Task: estimate the r²SCAN+U+rVV10 result for KNiCoCl$_{6}$ (P312).
Answer: volume per atom 24.3 Å^3/atom

Q: What does PET-OMat-S (machine-learned potential) give for Ag$_{3}$TeSe$_{4}$ (Cmmm) (ε_[001] = -0.5%, uniaxial) (remark: doubtful: the cells may differ in a second way, such as a distortion that only some of them made, so their differences needn't come from the stated change)?
A: The volume per atom is 22.9 Å^3/atom.

Task: estimate the HSE06 result for Co$_{2}$Ti$_{3}$Al$_{3}$ (P4/mmm).
Answer: volume per atom 13.9 Å^3/atom

Task: estimate the AM05 result for Nb4Mo (I4/m) (+1% biaxial strain in the (001) plane).
Answer: volume per atom 17.3 Å^3/atom

Task: estimate the SCAN+rVV10 result for YHBrI (P6$_{3}$mc).
Answer: volume per atom 24.4 Å^3/atom

Task: estimate the r2SCAN result for BiMnS$_{2}$Cl (Pnma).
Answer: volume per atom 22.6 Å^3/atom
When BiMnS2Cl (Pnma) is measured, the volume is 22.68 Å³/atom (diffraction).

Task: estimate the r2SCAN result for CsAgF$_{3}$ (I4/mmm).
Answer: volume per atom 17.6 Å^3/atom
In experiments on CsAgF3 (I4/mcm), the volume is 17.94 Å³/atom (diffraction).

Task: estimate the r²SCAN+rVV10 result for BSeCl (Amm2).
Answer: volume per atom 24.0 Å^3/atom

Task: estimate the r2SCAN result for Sb$_{2}$O$_{3}$ (Iba2) (spin polarization neglected).
Answer: volume per atom 17.4 Å^3/atom
When Sb2O3 (Fd-3m) is measured, the volume is 17.34 Å³/atom (diffraction).

Task: estimate the r²SCAN+rVV10 result for La$_{6}$P$_{5}$ (C2/m).
Answer: volume per atom 29.6 Å^3/atom

Q: What does r²SCAN+rVV10 give for a statistically disordered mixed crystal of Ti$_{0.381}$Pt$_{0.619}$Se$_{2}$ (P$\bar{3}$m1)?
A: The volume per atom is 22.3 Å^3/atom.

Task: estimate the r2SCAN result for TaVSn (Imma).
Answer: volume per atom 17.4 Å^3/atom